{"formula": "RhAl3", "sg": "Pm-3n", "xc": "PET-OMat-S (machine-learned potential)", "mean atomic volume [Å^3/atom]": 14.8}
{"formula": "B2 CoSi", "case": "no spin", "xc": "rVV10", "mean atomic volume [Å^3/atom]": 10.8}
{"formula": "Cu2NiSnO4", "sg": "P2/m", "xc": "r2SCAN meta-GGA", "mean atomic volume [Å^3/atom]": 12.1}
{"formula": "orthorhombic tridymite (SiO2)", "sg": "C2221", "xc": "WC", "mean atomic volume [Å^3/atom]": 13.9, "experimental value": "volume 15.08 Å³/atom (diffraction)"}
{"formula": "KGaSnS4", "sg": "I-4", "case": "+1.5% biaxial strain in the (001) plane", "xc": "r2SCAN meta-GGA", "mean atomic volume [Å^3/atom]": 28.8}
{"formula": "Ti2Mo", "sg": "P4/mmm", "xc": "HSE06 hybrid DFT", "mean atomic volume [Å^3/atom]": 16.3}
{"formula": "LiPa5Se8", "sg": "I-4", "xc": "r2SCAN meta-GGA", "mean atomic volume [Å^3/atom]": 23.8}
{"formula": "Ti4AgZn5", "sg": "P4/mmm", "xc": "r2SCAN meta-GGA", "mean atomic volume [Å^3/atom]": 15.4}
{"formula": "MnNi4Pt", "sg": "Cmmm", "xc": "r2SCAN meta-GGA", "mean atomic volume [Å^3/atom]": 11.9}
{"formula": "Ge2MoO6", "sg": "C2/c", "xc": "r2SCAN+U", "mean atomic volume [Å^3/atom]": 13.2}
{"formula": "InGaP2", "sg": "P3m1", "case": "+1.5% biaxial strain in the (0001) plane", "xc": "DFT (PBEsol)", "mean atomic volume [Å^3/atom]": 23.3}
{"formula": "Ca2NH", "sg": "R-3m", "xc": "DFT (PBEsol)", "mean atomic volume [Å^3/atom]": 15.5, "experimental value": "Ca2NH (Fd-3m): volume 16.28 Å³/atom (293 K, diffraction)"}
{"formula": "MgAlGaSe4", "sg": "P2", "case": "2 + 2 superlattice", "xc": "HSE06 hybrid DFT", "mean atomic volume [Å^3/atom]": 25.4}
{"formula": "ScPd2Cu", "sg": "P4/mmm", "xc": "PET-OMAD-S (machine-learned potential)", "mean atomic volume [Å^3/atom]": 14.7}
{"formula": "Nb5Ni", "sg": "Cmmm", "case": "+1% biaxial strain in the (001) plane", "xc": "DFT (PBEsol)", "mean atomic volume [Å^3/atom]": 16.5, "experimental value": "unstrained Nb5Ni (Fd-3m): volume 16.44 Å³/atom (diffraction)"}
{"formula": "B2 MgO", "case": "at 12 GPa", "xc": "DFT (PBEsol)", "mean atomic volume [Å^3/atom]": 8.5, "experimental value": "MgO (Fm-3m) at ambient pressure: volume 9.35 Å³/atom (300 K, diffraction)"}
{"formula": "Ba8LaYO10", "sg": "P4", "xc": "r2SCAN meta-GGA", "mean atomic volume [Å^3/atom]": 19.9}
{"formula": "CaBi2Se4", "sg": "Cmcm", "xc": "r2SCAN+rVV10", "mean atomic volume [Å^3/atom]": 28.1}
{"formula": "La2Sc3", "sg": "R-3m", "xc": "r2SCAN meta-GGA", "mean atomic volume [Å^3/atom]": 29.1}
{"formula": "TiVC2", "sg": "P4/nmm", "xc": "r2SCAN meta-GGA", "mean atomic volume [Å^3/atom]": 9.5}
{"formula": "VTiS3Se", "sg": "P3m1", "xc": "r2SCAN+D3(BJ)", "mean atomic volume [Å^3/atom]": 18.9}
{"formula": "Sc2Mg2Au3Zn", "sg": "P-4m2", "xc": "r2SCAN meta-GGA", "mean atomic volume [Å^3/atom]": 18.1}
{"formula": "AlB2-type MnB2", "xc": "DFT (PBEsol)", "mean atomic volume [Å^3/atom]": 7.4, "experimental value": "volume 7.92 Å³/atom (diffraction)"}
{"formula": "Hf2Ti2Cu3", "sg": "P3m1", "xc": "HSE06 hybrid DFT", "mean atomic volume [Å^3/atom]": 16.2}
{"formula": "La2O2(SO4)", "sg": "C2/c", "xc": "vdW-DF2", "mean atomic volume [Å^3/atom]": 14.7}
{"formula": "MgPdPtIn", "sg": "F-43m", "xc": "r2SCAN meta-GGA", "mean atomic volume [Å^3/atom]": 16.6}
{"formula": "MgSc3C", "sg": "Cmmm", "xc": "r2SCAN meta-GGA", "mean atomic volume [Å^3/atom]": 19.9}
{"formula": "VSnS2Se2", "sg": "Pm", "case": "+3% biaxial strain in the (100) plane", "xc": "DFT-LDA", "mean atomic volume [Å^3/atom]": 20.9}
{"formula": "WIr2Ni", "sg": "I4/mmm", "xc": "DFT (PBEsol)", "mean atomic volume [Å^3/atom]": 13.6}
{"formula": "In3Al2GaP5Bi", "sg": "Cm", "xc": "r2SCAN meta-GGA", "mean atomic volume [Å^3/atom]": 24.7}
{"formula": "Ba2AgIrO6", "sg": "Fm-3m", "xc": "r2SCAN meta-GGA", "mean atomic volume [Å^3/atom]": 14.4}
{"formula": "ZrRh2Cu", "sg": "I4/mmm", "xc": "DFT (PBEsol)", "mean atomic volume [Å^3/atom]": 14.8}